According to r2SCAN+U+rVV10, RbMgCrCl6 in P312 has a magnitude of e²qQ/h at the Mg site of 0.969 MHz, a highest-frequency Mg NQR line of 0.291 MHz, an electric field gradient (EFG) V<sub>zz</sub> at chromium nuclei of 0.086 ×10²¹ V/m², a (V<sub>xx</sub> − V<sub>yy</sub>)/V<sub>zz</sub> at the Cr site of 0.00, a magnitude of e²qQ/h at the Cr site of 0.310 MHz and a highest-frequency Cr NQR line of 0.155 MHz.

According to r2SCAN, La4IrSn in C2/c has a tin 5s occupation number per atom of 1.4, an occupied Sn 5s band center relative to the Fermi level of -7.03 eV, a tin 5p occupation number per atom of 2.9 and an occupied Sn 5p band center relative to the Fermi level of -1.72 eV.

According to PET-MAD-S 1.6 (machine-learned potential), Cs<sub>2</sub>RbRhCl<sub>6</sub> in No. 225 has a formation energy per atom of -1.76 eV per atom.

According to r2SCAN+U, Ba5Fe3W2O15 in C2/m has a spin splitting between the valence band edges of 0.86 eV and a CBM offset between the two spin channels of 1.15 eV.

According to PBEsol, TiAsTe in No. 12 (remark: doubtful: it relaxed to a cell whose proportions differ from the given one's by over 8%) has an average volume per atom of 19.5 A^3/atom. As measured, TiAsTe (Immm) has a volume of 20.00 Å³/atom (153 K, diffraction).

According to r2SCAN+rVV10, LaInSn<sub>2</sub>Cl<sub>8</sub> in No. 2 has an E<sub>hull</sub> of 98 meV/atom, an energy of cohesion of 3.68 eV per atom, a crystallographic density D<sub>x</sub> of 3.47 g/cm^3 and a formation energy per atom including spin-orbit coupling of -1.645 eV per atom.

According to HSE06 + spin-orbit coupling, conduction-band electrons in GeS in No. 11 has a maximum power factor per unit relaxation time (PF/τ) for Seebeck magnitudes ≥ 100 μV/K at 900 K of 15 ×10¹⁰ W/(m K² s).

According to AK13, BaSrCa2Bi2O in I4mm (on the lattice of BaSrCa2Sb2O) has an electron effective mass of 0.28 m₀.

According to r2SCAN, Y<sub>4</sub>RuCd in No. 216 has a single-axis rms displacement u<sub>rms</sub> (Y, 0 K) of 0.044 Å, a single-axis rms displacement u<sub>rms</sub> (Ru, 0 K) of 0.046 Å and a single-axis rms displacement u<sub>rms</sub> (Cd, 0 K) of 0.043 Å.

At the PBEsol level, La<sub>2</sub>Co<sub>4</sub>Ge<sub>3</sub>As in No. 38 shows an average volume per atom of 16.6 A^3/atom.

According to r2SCAN+U, AgFeGe<sub>2</sub>O<sub>6</sub> in No. 15 has a C<sub>46</sub> of 0.7 GPa.

At the r2SCAN level, TiPt<sub>2</sub>Cu<sub>2</sub> in No. 12 shows a plasma frequency of 4.61 eV, an RMS Fermi velocity of 5.06 ×10⁵ m/s, a resistivity–mean free path product (ρλ) of 12.3 ×10⁻¹⁶ Ω m², a ħω_p,min of 3.88 eV, a maximum plasma frequency of 5.04 eV and an electrical resistivity times electron mean free path (ρ·λ) for transport along the best axis of 10.6 ×10⁻¹⁶ Ω m².